Simulation summary

1. KNbO3/LaGaO3 interface, coherently strained to (001)-oriented KNbO3: a dielectric-dependent hybrid + SOC hole barrier from the first layer into the second 0.151 eV, computed first layer's gap 2.889 eV, computed second layer's gap 5.442 eV
2. Gd(SO4)(OH) (space group P21/c): r2SCAN and HSE06 strongest infrared line 1152 cm-1, strongest infrared line's intensity 901 km/mol, total infrared intensity 5616 km/mol, highest polar longitudinal frequency 3679 cm-1
3. C7H6O4S (space group P21/c): r2SCAN+rVV10 nearest neighbours (H–O) 1.02 Å, nearest neighbours (C–H) 1.08 Å, nearest neighbours (C–O) 1.21 Å, nearest neighbours (C–C) 1.38 Å, nearest neighbours (C–S) 1.71 Å
4. weberite-type La3TaO7 (space group Cmcm), (110) surface, ending in half a plane of O over 3 O, from the bulk band edges: HSE surface electron affinity 2.04 eV
5. ZnS (space group P6_3mc, #186), at 2.5 GPa: GGA-PBEsol static permittivity 8.7; vs experiment: ZnS (F-43m) at ambient pressure: static permittivity 8.9 (300 K, oscillator fit to infrared reflectivity)
6. RbErMgCl6 (space group P-31c, #163): r2SCAN+rVV10 electron mass (in the ab plane) 2.2 m_e, electron mass (along c) 26 m_e
7. Zr4AuN2 (space group Cmcm, #63): r²SCAN colour CIELAB (L*) 76, colour CIELAB (a*) 2, colour CIELAB (b*) 5, colour CIELAB (C*) 5
8. Ca2BN2 (space group I4/mmm): r²SCAN width of hyperbolic range 0.19 eV, mean interband ε2 from 800 to 2500 nm 5.7
9. SrAg2AsS4 (space group I222, #23): r²SCAN field gradient Vzz (Ag) -12.5 ×10²¹ V/m², field gradient's asymmetry (Ag) 0.86, field gradient Vzz (Sr) -2.91 ×10²¹ V/m², field gradient's asymmetry (Sr) 0.22, quadrupole coupling size (Sr) 21.4 MHz, highest NQR line (Sr) 3.56 MHz
10. RbTmZnBr6 (space group P312, #149): r2SCAN+rVV10 volume 34.5 Å³/atom
11. CuAlSeS (space group Cc), electrons: HSE06 + SOC Seebeck coefficient at 900 K (doping 1e+18 per cm³) -484 μV/K, Seebeck coefficient at 900 K (doping 1e+19 per cm³) -296 μV/K, Seebeck coefficient at 900 K (doping 1e+20 per cm³) -171 μV/K
12. Cs2LiWF6 (space group Pmmn, #59): r2SCAN+U net moment 0.30 μB/atom